Calculated properties

1. Cu2As on β-Ga2O3(100): r2SCAN with HSE06 band edges (remark: this method failed its lab check) electron barrier height 0.97 eV, hole barrier height 3.22 eV
2. Cu₂GaYTe₄ (P2/m): PET-OMat-S (machine-learned potential) softest optical mode frequency at q = 0 (negative if unstable) -59.23 cm⁻¹
3. Ga₄CdAs₄Se (R3m), As-on-Se antisite, in the growth limit that most favours this defect: r2SCAN with HSE06 band edges formation energy E_f of the defect with charge 0 for a Fermi level at the top of the valence band 0.90 eV, formation energy E_f of the defect with charge -1 for a Fermi level at the top of the valence band 0.94 eV
4. tetragonal PtS, uniaxial strain ∥ [100]: -1%: DFT-r2SCAN volume per atom 18.6 Å^3/atom; vs lab value: unstrained PtS (P42/mmc): volume = 18.36 Å³/atom (diffraction)
5. K2MnF6 (Fm-3m), (331) surface, ending in half a plane of F over half a plane of KF, half a plane of Mn, half a plane of KF, 2 F, half a plane of F and KF: r2SCAN+U surface energy per unit area 0.19 J/m^2
6. Al₄In₂As₃Sb₃ (P3m1), neutral Al-on-Sb antisite (site 2 of 3), 48-atom host supercell: DFT (LDA) theoretical HOMO-LUMO gap 0.000 eV
7. Al₂MnO₄ spinel: SCAN magnetic moment 0.00 μ_B/atom
8. Ca₃OTe₂ (C2/c): r2SCAN+rVV10 mean Ca Bader volume 14.3 Å^3, mean O Bader volume 17.9 Å^3, mean Te Bader volume 50.2 Å^3